Within PBEsol, half-Heusler SnCoNb is found to have a frequency of the lowest Γ-point optical mode (negative values denote imaginary frequencies) of 212.8 cm⁻¹, an orientation-averaged linear thermal expansion coefficient α_L(300 K) of 6.925 ×10⁻⁶ K⁻¹, a Grüneisen coefficient at a temperature of 300 K of 1.605, a heat capacity C_p at 300 K of 69.75 J/(mol K) and an entropy at 298.15 K of 86.70 J/(mol K). Within PBEsol, RuTiSi [Pnma] is found to have a frequency of the lowest Γ-point optical mode (negative values denote imaginary frequencies) of 75.25 cm⁻¹, an orientation-averaged linear thermal expansion coefficient α_L(300 K) of 6.870 ×10⁻⁶ K⁻¹, a Grüneisen coefficient at a temperature of 300 K of 1.593, a heat capacity C_p at 300 K of 67.56 J/(mol K) and an entropy at 298.15 K of 77.61 J/(mol K). Within PET-OMAD-S (machine-learned potential), NbPtGa [F-43m] is found to have a frequency of the lowest Γ-point optical mode (negative values denote imaginary frequencies) of 193.9 cm⁻¹, an orientation-averaged linear thermal expansion coefficient α_L(300 K) of 7.506 ×10⁻⁶ K⁻¹, a Grüneisen coefficient at a temperature of 300 K of 1.734, a heat capacity C_p at 300 K of 71.31 J/(mol K) and an entropy at 298.15 K of 97.65 J/(mol K). SrMg₂S₃ [P3̄m1] was studied in r²SCAN, where its frequency of the lowest Γ-point optical mode (negative values denote imaginary frequencies) equals 105.9 cm⁻¹, its orientation-averaged linear thermal expansion coefficient α_L(300 K) equals 15.63 ×10⁻⁶ K⁻¹, its linear thermal expansivity normal to the c-axis at 300 K equals 16.26 ×10⁻⁶ K⁻¹, its linear expansion coefficient α_∥c at 300 K equals 14.37 ×10⁻⁶ K⁻¹, its Grüneisen coefficient at a temperature of 300 K equals 1.735 and its heat capacity C_p at 300 K equals 141.30 J/(mol K). Within PBEsol, In4AsSb3 [P-4m2] is found to have a frequency of the lowest Γ-point optical mode (negative values denote imaginary frequencies) of 37.54 cm⁻¹, an orientation-averaged linear thermal expansion coefficient α_L(300 K) of 5.356 ×10⁻⁶ K⁻¹, a Grüneisen coefficient at a temperature of 300 K of 0.599, a heat capacity C_p at 300 K of 193.44 J/(mol K) and an entropy at 298.15 K of 346.16 J/(mol K). Within r²SCAN, InCdPSe [R3m] is found to have a frequency of the lowest Γ-point optical mode (negative values denote imaginary frequencies) of 43.33 cm⁻¹, an orientation-averaged linear thermal expansion coefficient α_L(300 K) of 5.179 ×10⁻⁶ K⁻¹, a Grüneisen coefficient at a temperature of 300 K of 0.650, a heat capacity C_p at 300 K of 93.68 J/(mol K) and an entropy at 298.15 K of 147.88 J/(mol K). Within PET-OMAD-S (machine-learned potential), B₂PAs [I4̄2d] is found to have a frequency of the lowest Γ-point optical mode (negative values denote imaginary frequencies) of 196.0 cm⁻¹, an orientation-averaged linear thermal expansion coefficient α_L(300 K) of 3.175 ×10⁻⁶ K⁻¹, a linear thermal expansivity normal to the c-axis at 300 K of 3.284 ×10⁻⁶ K⁻¹, a linear expansion coefficient α_∥c at 300 K of 2.955 ×10⁻⁶ K⁻¹, a Grüneisen coefficient at a temperature of 300 K of 0.638 and a heat capacity C_p at 300 K of 65.44 J/(mol K). AlSc₂Mg [Fm3̄m] was studied in PBEsol, where its frequency of the lowest Γ-point optical mode (negative values denote imaginary frequencies) equals 212.3 cm⁻¹, its orientation-averaged linear thermal expansion coefficient α_L(300 K) equals 12.55 ×10⁻⁶ K⁻¹, its Grüneisen coefficient at a temperature of 300 K equals 1.337, its heat capacity C_p at 300 K equals 94.76 J/(mol K) and its entropy at 298.15 K equals 114.84 J/(mol K). WTaN₂ [Cmc2₁] was studied in PBEsol, where its frequency of the lowest Γ-point optical mode (negative values denote imaginary frequencies) equals 130.0 cm⁻¹, its orientation-averaged linear thermal expansion coefficient α_L(300 K) equals 5.348 ×10⁻⁶ K⁻¹, its Grüneisen coefficient at a temperature of 300 K equals 1.940, its heat capacity C_p at 300 K equals 79.68 J/(mol K) and its entropy at 298.15 K equals 79.08 J/(mol K). Within r²SCAN, Sr₃S₂Se [P3̄m1] is found to have a frequency of the lowest Γ-point optical mode (negative values denote imaginary frequencies) of 84.18 cm⁻¹, an orientation-averaged linear thermal expansion coefficient α_L(300 K) of 13.20 ×10⁻⁶ K⁻¹, a linear thermal expansivity normal to the c-axis at 300 K of 13.23 ×10⁻⁶ K⁻¹, a linear expansion coefficient α_∥c at 300 K of 13.13 ×10⁻⁶ K⁻¹, a Grüneisen coefficient at a temperature of 300 K of 1.425 and a heat capacity C_p at 300 K of 145.50 J/(mol K). Within r²SCAN, anatase (TiO₂) is found to have a frequency of the lowest Γ-point optical mode (negative values denote imaginary frequencies) of 150.7 cm⁻¹, an orientation-averaged linear thermal expansion coefficient α_L(300 K) of 4.915 ×10⁻⁶ K⁻¹, a linear thermal expansivity normal to the c-axis at 300 K of 3.863 ×10⁻⁶ K⁻¹, a linear expansion coefficient α_∥c at 300 K of 7.020 ×10⁻⁶ K⁻¹, a Grüneisen coefficient at a temperature of 300 K of 1.042 and a heat capacity C_p at 300 K of 55.41 J/(mol K). Measurements on TiO2 (I41/amd) find a linear thermal expansion coefficient of 10.2 10⁻⁶/K (anatase, polycrystal), a linear thermal expansion coefficient of 4.47 10⁻⁶/K (in the basal plane, at 298 K, by synchrotron x-ray diffraction, on a powder), a linear thermal expansion coefficient of 7.38 10⁻⁶/K (anatase, along c, 273 K, leading term of polynomial fit to data) and a heat capacity of 56.7 J/(mol K) (anatase, 298 K). Measurements on TiO2 (rutile, P42/mnm) find a Grüneisen parameter of 1.72 (298 K, thermal, from Hill average bulk modulus, ultrasonic pulse). Within PBEsol, Al₃NiPtCo [P4mm] is found to have a frequency of the lowest Γ-point optical mode (negative values denote imaginary frequencies) of 83.21 cm⁻¹, an orientation-averaged linear thermal expansion coefficient α_L(300 K) of 11.80 ×10⁻⁶ K⁻¹, a Grüneisen coefficient at a temperature of 300 K of 2.226, a heat capacity C_p at 300 K of 138.96 J/(mol K) and an entropy at 298.15 K of 166.02 J/(mol K).